DFT results

r²SCAN run on hexagonal La2Pt3Sn (space group P63/mmc, No. 194) finished: volume = 24.3 Å³/atom
r2SCAN+rVV10 run on monoclinic TlCrHfSe4 (space group P2/m, No. 10) finished: distance to the next valence band of its spin = 0.07 eV
r²SCAN run on BaCu2Te2 (space group Pnma) finished: Frohlich coupling (hole) = 0.70, Frohlich coupling (electron) = 0.83
optB86b-vdW run on monoclinic CeMoO4Cl (space group Pc, No. 7) finished: volume = 15.3 Å³/atom [experimental value: volume = 15.71 Å³/atom (297 K, diffraction)]
r²SCAN run on tetragonal Zr4CuGe (space group I422, No. 97) finished: formation energy = -0.44 eV/atom
r²SCAN run on AgAu15In4 (space group P4/mmm) finished: resistivity times mean free path along worst axis = 11.8 ×10⁻¹⁶ Ω m²
r²SCAN run on rhombohedral KBOC (space group R3m, No. 160), at 300 K finished: median speed (heat carriers) = 2.5 km/s
r2SCANh run on monoclinic Na2In2GeS6 (space group Cc, No. 9), on the r2SCAN+rVV10 structure finished: theoretical band gap = 3.38 eV [experimental value: band gap = 3.17 eV (powder, 298 K, UV-vis diffuse reflectance)]
r2SCAN+rVV10 run on monoclinic diyttrium tritelluride (space group C2/m, No. 12), at 300 K finished: frequency below which heat is carried (50%) = 34 cm-1, frequency below which heat is carried (90%) = 103 cm-1
r2SCAN+rVV10 run on monoclinic Ba3Br5Cl (space group C2/c, No. 15) finished: mean Bader charge (Ba) = 1.59 e, mean Bader charge (Br) = -0.79 e, mean Bader charge (Cl) = -0.83 e
HSE run on monoclinic KHfSe2F (space group P21/m, No. 11) finished: theoretical least direct gap = 2.09 eV, theoretical band gap with spin-orbit coupling = 2.01 eV, theoretical least direct gap with spin-orbit coupling = 2.01 eV
r²SCAN run on monoclinic Zr2CoP (space group P21/m, No. 11) finished: states at the Fermi level = 0.67 per eV per atom
HSE run on orthorhombic Ba2TiS4 (space group Pnma, No. 62), H in an interstitial position finished: transition level above valence band (+1/-1) = 2.01 eV, transition level below conduction band (+1/-1) = 0.94 eV
r²SCAN run on tetragonal InGa5Al (space group P4/mmm, No. 123) finished: reflectance (450 nm) = 88 %, reflectance (550 nm) = 87 %, reflectance (633 nm) = 88 %, reflectance (650 nm) = 88 %
r2SCAN+D3(BJ) run on As4S3O (space group P1), -3% biaxial strain in the (001) plane finished: energy relative to the unstrained cell = 11.38 meV/atom, mean in-plane stress, positive in tension = -2.837 GPa
r²SCAN run on trigonal MgInVCl6 (space group P312, No. 149) finished: density of states within about 0.2 eV of the Fermi level = 0.451 states/eV per atom, spin polarisation near the Fermi level = 98.87 %, largest spin moment on one atom = 2.088 μB
r²SCAN run on orthorhombic ordered Ba0.375Sr0.625 (space group Cmmm, No. 65) (remark: metallic, and in good metals electrons carry most of the heat) finished: bulk over shear modulus = 2.20, longitudinal sound speed = 2.41 km/s, transverse sound speed = 1.28 km/s, mean sound speed = 1.43 km/s, Debye temperature = 108 K, minimum lattice thermal conductivity = 0.18 W/(m K)
PET-OMat-S (machine-learned potential) run on Al5NAs4 (space group Imm2) finished: volume = 20.2 Å³/atom
r2SCAN+rVV10 run on hexagonal Eu4OCl6 (space group P63mc, No. 186) finished: switching barrier upper bound = 114 meV/atom, polar well depth upper bound = 114 meV/atom, ideal switching field upper bound = 261 MV/cm, non-polar reference's energy above the crystal = 114 meV/atom
GGA-PBEsol run on Ba2In7Sn (space group P-4m2) finished: volume = 29.6 Å³/atom
r²SCAN run on orthorhombic Co3Pt (space group Cmmm, No. 65) finished: unscreened plasma energy of free electrons = 6.39 eV, least unscreened plasma energy over polarisations = 5.98 eV, lowest plasmon = 23.48 eV, plasmonic quality −ε1/ε2 at 633 nm = 0.35, sunlight absorbed by an opaque piece = 30 %, daylight through a 10 nm film = 18 %
rVV10 run on monoclinic C10H8I2N2Pt (space group C2/c, No. 15) (remark: doubtful) finished: electron effective mass = 2.73 m_e
r2SCAN+rVV10 run on orthorhombic SrLaCuTe2S (space group Cmcm, No. 63) finished: mean on site force constant (Sr) = 52 N/m, mean on site force constant (La) = 122 N/m, mean on site force constant (Cu) = 39 N/m, mean on site force constant (Te) = 90 N/m, mean on site force constant (S) = 83 N/m
r2SCAN+rVV10 run on NaCl-type LiI (110)/tetragonal CuGaSe2 (101) stack finished: work of separation = 0.470 J/m², shortest distance across = 2.47 Å, interface dipole = -0.438 eV
r2SCAN+U+rVV10 run on triclinic In2CrTiF8 (space group P-1, No. 2) finished: isochoric specific heat at 298 K = 0.534 J/(g K)
r²SCAN run on Pb3TeO6 (space group R-3) finished: theoretical least direct gap = 2.67 eV, theoretical band gap with spin-orbit coupling = 2.33 eV
r2SCAN+U run on Ni3Co2Sb(PO4)6 (space group P1) finished: magnetisation = 0.027 T, spin polarisation at Fermi level = -95 %
r²SCAN run on orthorhombic LaAg7Ga5 (space group Imm2, No. 44) finished: field gradient Vzz (La) = -0.53 ×10²¹ V/m², field gradient's asymmetry (La) = 0.08, quadrupole coupling size (La) = 2.63 MHz, highest NQR line (La) = 0.563 MHz
HSE run on hexagonal lanthanum sesquioxide (space group P-3m1, No. 164), complex formed by H in an interstitial position and Hf at the La position (remark: a level of Hf_La–H_i(-2) may be missing) finished: binding energy (positive if they attract) (Hf_La(-1) + H_i(-1) → Hf_La–H_i(-2)) = -0.04 eV
rev-vdW-DF2 run on monoclinic niobium oxydibromide (space group C2/m, No. 12) finished: formation energy = -1.84 eV/atom
r²SCAN run on YPa4S5 (space group I4/m) finished: magnetisation = 0.044 T, spin polarisation at Fermi level = 25 %
r2SCAN+U run on rhombohedral NiPdO3 (space group R-3, No. 148) finished: mean spins with what they induce (Ni) = 2 μB